Computed values

Cu4 Ga4 Ti3 [Immm] by DFT-r2SCAN → theoretical E_g 0.00 eV
theta-tantalum(III) nitride by DFT (LDA) → atomic volume 10.4 A^3/atom; vs observed: volume = 10.78 Å³/atom (diffraction)